At the HSE06 + spin-orbit coupling level, holes in the valence band of PRuSe (space group No. 14) shows a thermopower S with 1e+18 carriers/cm³ at 900 K of 345 μV K⁻¹, a thermopower S with 1e+19 carriers/cm³ at 900 K of 424 μV K⁻¹, a thermopower S with 1e+20 carriers/cm³ at 900 K of 244 μV K⁻¹ and a thermopower S with 1e+21 carriers/cm³ at 900 K of 113 μV K⁻¹.

According to r²SCAN, CsGaO₃Rb₂ (space group No. 12) has a conduction-band effective mass at 2° from [101] of 0.37 m0, a b-axis electron effective mass of 0.38 m0 and a conduction-band effective mass at 3° from [10−1] of 0.43 m0.

At the r²SCAN level, AgSSbSe (space group No. 123) shows a DOS-weighted average of E − EF over occupied Se 4p states of -3.14 eV, a number of electrons in occupied 3p states per S atom of 4.6 and a DOS-weighted average of E − EF over occupied S 3p states of -3.89 eV.

At the r²SCAN level, Al₁₈Mg₃V₂(110) (space group No. 227) (1.5 Al (out of 5 Al) termination above a half layer of MgV, 2 Al, 3.5 Al (out of 5 Al) and Mg₂VAl₄) shows a mean in-plane tensile surface stress of 1.8 N/m.

According to r²SCAN, AuP₃Si₂ (space group No. 44) has a volume per atom of 19.1 Å^3/atom.

According to r²SCAN, Ag₂Al₃Ga₄ (space group No. 2) has an interband imaginary permittivity ε″ at 0.5 eV of 157, an interband imaginary permittivity ε″ at 0.75 eV of 118, an interband imaginary permittivity ε″ at 1 eV of 84, an interband imaginary permittivity ε″ at 1.25 eV of 63, an interband imaginary permittivity ε″ at 1.5 eV of 46 and an interband imaginary permittivity ε″ at 2 eV of 32.

According to r2SCAN+rVV10, AuBa₂Ga (space group No. 160) has a logarithmic volume derivative of the magnetic moment of -4.50 and a bulk modulus B of 13.6 GPa.

According to a photodiode's simulation (drift-diffusion, with HSE06's gap and AMSET on r2SCAN's bands), Cd3CrO6 (space group P-1) has a photodiode 3 dB bandwidth of 0.15 GHz, a bandwidth-efficiency product (BEP) of 0.15 GHz, a J_sat of 10.2 A/cm² and a QE at 355 nm of 100 %.

According to r²SCAN, AlC₂GaHf₄ (space group No. 187) has an optical absorption per unit volume of a small spherical particle in water between 400 and 700 nm of 15 μm²/μm³ and an optical absorption per unit volume of a small spherical particle in water between 700 and 1350 nm of 6.0 μm²/μm³.

According to GGA-PBEsol, Al₂Ga₃N₆Y (space group No. 21) has a CBM effective mass of 0.24 m0.

At the r2SCAN+rVV10 level, Cs8Au3Br4F (space group R-3m) shows a calculated band gap of 3.29 eV.

According to r²SCAN, GeRu₆V₅ (space group No. 10) has a G-modulus of 107 GPa, a modulus of elasticity of 281 GPa, a Poisson's ratio (μ) of 0.32, a mass per unit volume of 9.63 g/cm^3, a bulk modulus B of 259 GPa and a universal anisotropy index A^U of 0.50.

According to r²SCAN, Al₃Pd₇ (space group No. 12) has a real part of the dielectric constant at a wavelength of 633 nm of -6.6 and an imaginary dielectric function ε2(633 nm) of 21.

According to r2SCAN+rVV10, C₈H₁₃N₂O₅P (space group No. 7) has an E_above_hull of 235 meV atom⁻¹, a cohesive energy Ec of 4.62 eV atom⁻¹ and a mass per unit volume of 1.62 g/cm^3.

Measurements on C10H8BCl2N2 (P-1) find a volume of 11.18 Å³/atom (100 K, diffraction). According to BEEF-vdW, C₁₀H₈BCl₂N₂ (space group No. 2) has a volume per atom of 12.3 Å^3/atom.

According to LDA, MgGeN2 (space group P3m1) (remark: without LO-TO splitting) has a top zone-centre optical mode of 835 cm⁻¹.

According to r²SCAN, B₃Cr₃Pd (space group No. 63) has an average net Bader charge per Cr atom of 0.94 e, an average net Bader charge per Pd atom of -0.73 e and an average net Bader charge per B atom of -0.69 e.

According to r2SCAN+rVV10, Ag₂Cl₉HgRb₃ (space group No. 164) has a PDOS(EF) of silver 4d orbitals per eV per atom of Ag of 0.51, a PDOS(EF) of mercury 5d orbitals per eV per atom of Hg of 0.079 and a PDOS(EF) of chlorine 3p orbitals per eV per atom of Cl of 0.22.

At the GGA-PBEsol level, InGa3N4 (space group R3m) shows a volume per atom of 12.4 Å^3/atom.

According to r²SCAN, La3Co2Ni4 (space group C2/m) has an elastic stiffness constant C44 of 26.3 GPa, an elastic stiffness constant C55 of 33.9 GPa, an elastic stiffness constant C66 of 26.3 GPa, an elastic stiffness constant C15 of -1.6 GPa, an elastic stiffness constant C25 of -14.9 GPa and an elastic stiffness constant C35 of -4.2 GPa.

At the HSE06 level, Cs2PdTe2 (space group Immm) shows a CBM effective mass of 0.59 m0.

According to r2SCAN+rVV10, the (110) surface of MoFeGe (space group F-43m) (no spin) has a surface energy γ of 3.02 J/m².

At the r2SCAN shifted to the HSE06 gap level, CaClO₂Tl (space group No. 11) shows a refractive index nb at 589 nm of 1.84, an index of refraction for 589 nm light polarized perpendicular to the bc-plane of 1.85 and a c-axis refractive index at 589 nm of 2.06.

According to r2SCAN + spin-orbit coupling, CdMgTe₄Zn₂ (space group No. 121) has a spin-orbit splitting energy Δ0 of the valence band of 0.84 eV, a VB spin splitting of 0.00 meV and a conduction-band spin splitting Δc of 0.00 meV.

At the r²SCAN level, O₅SiW (space group No. 15) shows an elastic stiffness constant C46 of 6.8 GPa.

According to r²SCAN, the (100) surface of Ba3PbMgUO9 (space group P4/nmm) has a surface energy γ of 0.97 J/m².

At the r²SCAN level, GeSe₄Sn (space group No. 1) shows an a of 6.555 angstrom, a length of lattice vector b of 6.556 angstrom and a cell length c of 8.604 angstrom.

According to r²SCAN, Ag₅Hf (space group No. 12) has an average net Bader charge per Hf atom of 1.66 e and an average net Bader charge per Ag atom of -0.33 e.

According to r2SCANh, Rb2TeS4 (space group C2/m) has a magnetic moment of 0.00 μB per atom.

According to r²SCAN, Bi₂CaO₆Pt (space group No. 146) has a hole eff. mass (ab plane) of 2.8 m0 and a c-axis hole effective mass of 1.9 m0.

At the r2SCAN+rVV10 level, BaF₁₀Se₂ (space group No. 15) shows a K0 of 30 GPa.

According to r²SCAN, CaN₂Th (space group No. 141) has a dNN(Th–N) of 2.45 angstrom and a dNN(Ca–N) of 2.52 angstrom.